DFT results

At the HSE06+D3(BJ) level, ordered In₀.₂₅Ga₀.₇₅Se₀.₈₇₅S₀.₁₂₅ (space group P3m1) ((0001) biaxial strain, ε_∥ = +1%, ε_⊥ = 0) shows a calculated minimum direct band gap of 1.364 eV, a ΔE vs. the undeformed cell of 1.882 meV per atom and a mean biaxial stress (tension positive) of 1.207 GPa.

At the HSEsol level, YPSe₄ (space group P1̄) (P = 0.5 GPa) shows a calculated minimum direct band gap of 2.119 eV.

At the DSH+SOC level, NaAcSbH (space group P6̄m2) (+1% [0001] uniaxial strain) shows a calculated minimum direct band gap of 1.360 eV.

According to HSE06, CsSnCO₃F (space group P6̄m2) has a calculated minimum direct band gap of 3.914 eV.

According to HSE06, InGa2AlP4 (space group I-4) has a calculated minimum direct band gap of 2.401 eV, an isotropic shear modulus μ (Hill approximation) of 49.09 GPa, a polycrystalline Young's modulus (Hill) of 122.7 GPa, an elastic tensor component C11 of 126.8 GPa, an elastic tensor component C12 of 58.56 GPa and an elastic tensor component C13 of 59.53 GPa.

According to TASK, Pb₃HgSe₂Te₂ (space group R3̄m) has a calculated minimum direct band gap of 1.232 eV.

According to TASK, a MoInO₄(0 0 1) slab (space group P2₁/c) (film 7.3 angstroms in thickness) has a calculated minimum direct band gap of 2.014 eV.

At the v2-sregTM level, ZrTeSe₄ (space group C2/m) (biaxial ε_∥ = +3%, (100) plane) shows a calculated minimum direct band gap of 0.647 eV.

According to HSE06, La₃YAl₄S₁₂ (space group Pm) has a calculated minimum direct band gap of 3.284 eV.

At the r2SCAN+rVV10+SOC level, ordered AlTe₀.₂₅Se₀.₂₅S₀.₅ (space group R3m) shows a calculated minimum direct band gap of 1.412 eV.

At the DD-r2SCANH level, Cs₂UO₄ (space group Cmmm) (+3% strain along the [100] axis, no transverse cell relaxation) shows a calculated minimum direct band gap of 5.952 eV.

At the r²SCAN level, LiIn₂S₃I (space group Cm) shows a calculated minimum direct band gap of 1.745 eV.

At the PBEsol level, InAlO₃ (space group R3m) (biaxial ε_∥ = -2.4%, (112̄0) plane) shows a calculated minimum direct band gap of 2.593 eV.

At the M05-2X level, Tl₂HSeBr (space group P2₁/m) ((001) biaxial strain, ε_∥ = +2.4%, ε_⊥ = 0) shows a calculated minimum direct band gap of 4.527 eV.

According to HSE06, NaYOsH₆ (space group F4̄3m) (P = 12 GPa) has a calculated minimum direct band gap of 4.388 eV.

At the HSE06 level, Sc2Se2Te (space group Immm) (+0.5% biaxial strain in the (100) plane) shows a calculated minimum direct band gap of 2.145 eV.

At the r²SCAN level, CaGa₂Se₂Te₂ (space group Cccm) shows a calculated minimum direct band gap of 1.416 eV.

At the r2SCANh level, rock-salt MgTe (biaxial ε_∥ = +1.5%, (001) plane) shows a calculated minimum direct band gap of 3.157 eV. As measured, unstrained MgTe (F-43m) has a band gap of 3.5 eV (quoted in the Experimental column of Table 1).

According to PBEsol, Al3BN4 (space group R3m) has a calculated minimum direct band gap of 3.670 eV.

At the HSE06+D3 level, TeS₂ (space group R3̄m) (biaxial ε_∥ = -1%, (0001) plane) shows a calculated minimum direct band gap of 1.148 eV, a ΔE vs. the undeformed cell of 1.774 meV per atom and a mean biaxial stress (tension positive) of -1.206 GPa.

At the HSE06 level, ordered KAlS₁.₅Te₀.₅ (space group C2) (at the lattice parameters of Ag₂Al₂S₃Te) shows a calculated minimum direct band gap of 4.107 eV and a hole conductivity effective mass (directional harmonic mean) of 0.831 mₑ.

At the HSE06 level, RbK₂F₃ (space group Immm) shows a calculated minimum direct band gap of 7.143 eV.

According to PBEsol, RbICl₂ (space group R3̄m) has a calculated minimum direct band gap of 2.404 eV.

According to DSH, Sn4H8N2S2 (space group C2/c) (+2% biaxial strain in the (001) plane) has a calculated minimum direct band gap of 3.877 eV.

According to DD-RSH-CAM, Sr₂SBr₂ (space group R3̄m) has a calculated minimum direct band gap of 6.283 eV.

At the HSE06 level, an ordered Ga₀.₅Al₁.₅NP(112̄0) slab (space group P3m1) (film 5.2 angstroms in thickness) shows a calculated minimum direct band gap of 2.324 eV.

According to rev-vdW-DF2, LaHAt₂ (space group R3m) has a calculated minimum direct band gap of 2.604 eV.

According to HSE06, elpasolite Cs₂KInF₆ has a calculated minimum direct band gap of 7.884 eV.

At the HSE06 level, CsAuSe₂ (space group P4/mbm) shows a calculated minimum direct band gap of 2.182 eV and a hole conductivity effective mass (directional harmonic mean) of 1.164 mₑ.

At the HSE06 level, Al₂SbBi (space group P4̄m2) (at the lattice parameters of Ga₂SbBi) shows a calculated minimum direct band gap of 1.232 eV.

According to r²SCAN, HgGaAlSe₃Te (space group P1) has a calculated minimum direct band gap of 1.537 eV.

At the rev-vdW-DF2 level, BSe (space group R-3m) (-0.8% biaxial strain in the (0001) plane) (remark: doubtful: the cell may not be fully relaxed) shows a calculated minimum direct band gap of 3.004 eV.